BaPdAs in P6̄m2 by PET-OMAD-S (machine-learned potential) → standard entropy at 298.15 K 134.94 J/(mol K)
Mg₂CaSb₂ in P3̄m1, under 6 GPa pressure by DFT (PBEsol) → standard entropy at 298.15 K 163.60 J/(mol K)
CaSrTe₂ in R3̄m by DFT (r2SCAN) → standard entropy at 298.15 K 172.00 J/(mol K)
VCr2 in I4/mmm by PET-OMAD-S (machine-learned potential) → standard entropy at 298.15 K 70.05 J/(mol K)
Ba₄SSe₃ in P4/mmm by DFT (r2SCAN) → standard entropy at 298.15 K 353.36 J/(mol K)
Cd₂PbSSe₂ in P3̄m1 by DFT (PBEsol) → standard entropy at 298.15 K 269.04 J/(mol K)
Ga₄PAs₂Sb in R3m by DFT (PBEsol) → standard entropy at 298.15 K 262.32 J/(mol K)
SrAl2Te4 in I422 by PET-OMAD-S (machine-learned potential) → standard entropy at 298.15 K 290.15 J/(mol K)
Pb₃SeTe₂ in P3̄m1 by PET-OMAD-S (machine-learned potential) → standard entropy at 298.15 K 331.14 J/(mol K)
2H-CuYO₂ in P6₃/mmc by DFT (PBEsol) → standard entropy at 298.15 K 100.12 J/(mol K)
InBPAs in P3m1 by DFT (PBEsol) → standard entropy at 298.15 K 103.44 J/(mol K)
Ti2Sn in P63/mmc by DFT (r2SCAN) → standard entropy at 298.15 K 93.96 J/(mol K)
HfTeH₂ in R3m by PET-OMAD-S (machine-learned potential) → standard entropy at 298.15 K 75.52 J/(mol K)
hcp Pb in P63/mmc, started as C2/m by DFT (PBEsol) → standard entropy at 298.15 K 63.15 J/(mol K); vs lab value: Pb (Fm-3m): standard entropy 64.8 J/(mol K) (298.15 K, evaluated compilation)
B2 AlNi in Pm3̄m by DFT (PBEsol) (remark: doubtful) → standard entropy at 298.15 K 51.02 J/(mol K); vs lab value: standard entropy 54.1 J/(mol K) (cubic, 298 K)